First-principles data

According to the Boltzmann equation for a metal (r2SCAN, scaled by Ziman's formula, with PBEsol's spin-orbit correction), HfNi2B2 (I4/mmm) has a r2SCAN Ziman electron-phonon resistivity at 77 K, SOC-corrected where applicable of 1.25 micro-ohm cm.
According to r²SCAN, Ni5ErSi3 (Pnma) has an intraband plasma frequency of 2.75 eV, a root-mean-square Fermi velocity of 2.96 ×10⁵ m/s, a ρλ of 20.7 ×10⁻¹⁶ Ω m², an ωp,min of 1.95 eV, a maximum plasma energy ħω_p of 3.73 eV and a product of bulk resistivity and mean free path (ρ0λ) along the optimal axis of 11.8 ×10⁻¹⁶ Ω m².
According to r²SCAN, Ca2RhPtP2 (Pmc21) has a bare conduction-electron plasma energy Ep of 2.67 eV, a lowest bare plasma energy over all polarisations of 1.94 eV, an energy of the lowest-lying plasmon of 16.47 eV, a fraction of incident sunlight absorbed by an opaque specimen of 57 %, a visible light transmittance of a 10 nm film of 31 % and a bandwidth of hyperbolic dispersion of 0.00 eV.
According to r2SCAN+rVV10, wurtzite CuI (P63mc) has a G of 15.5 GPa, an E-modulus of 41.9 GPa, a Poisson's ratio ν of 0.35, a density ρ of 5.92 g/cc, a bulk modulus B of 47.2 GPa and a universal anisotropy index A^U of 0.35. In the lab, CuI (F-43m) shows a density of 5.62 g/cm³ (288 to 298 K) and a bulk modulus of 36.6 GPa (powder, high-pressure neutron diffraction).
At the r²SCAN level, L21 GaNbNi2 shows an abs. cross section per particle volume (small sphere in water, 400–700 nm) of 8.1 μm²/μm³ and an abs. cross section per particle volume (small sphere in water, 700–1350 nm) of 5.7 μm²/μm³.
At the r²SCAN level, CaLaB12 (Fm-3m) shows a per-atom electron population of the occupied La(5d) states of 1.6, an occupied La 5d band centre relative to EF of -4.79 eV, a per-atom electron population of the occupied La(4f) states of 0.2, an occupied La 4f band centre relative to EF of -2.99 eV, a per-atom electron population of the occupied B(2p) states of 2.5 and an occupied B 2p band centre relative to EF of -5.51 eV.
At the r2SCAN+rVV10 level, Ca2SnBr6 (P-31m) (at 300 K) shows a wavenumber below which modes carry 50% of the heat in a polycrystal with 100 nm grains of 36 cm⁻¹ and a wavenumber below which modes carry 90% of the heat in a polycrystal with 100 nm grains of 86 cm⁻¹.
At the r²SCAN level, Ruddlesden–Popper TiSmNaO4 (P4/nmm) shows a Ti quadrupolar coupling constant CQ (absolute value) of 13.9 MHz and a highest-frequency Ti NQR line of 2.98 MHz.
According to HSE06+D3(BJ), Hf2TiSe5S (Cm) (remark: doubtful: it includes the strain energy of another functional's geometry) has a ΔEf of -1.5 eV per atom.
At the r2SCAN+rVV10 level, HfS2 monolayer on a ZrN(100) electrode shows a work of adhesion W_adh for rigid separation of 1.77 J/m², a height of the monolayer above the substrate surface of 2.68 angstrom, a contact work function of 2.15 eV and a vacuum level shift on adding the 2D layer of 2.83 eV.
According to r²SCAN, Cr2CN (P6_3/mmc) has a volume of 9 Å^3/atom.
At the r²SCAN level, IrNi2Sc (P4/mmm) shows an Im ε_inter at ħω = 0.5 eV of 38, an Im ε_inter at ħω = 0.75 eV of 37, an Im ε_inter at ħω = 1 eV of 39, an Im ε_inter at ħω = 1.25 eV of 42, an Im ε_inter at ħω = 1.5 eV of 29 and an Im ε_inter at ħω = 2 eV of 28.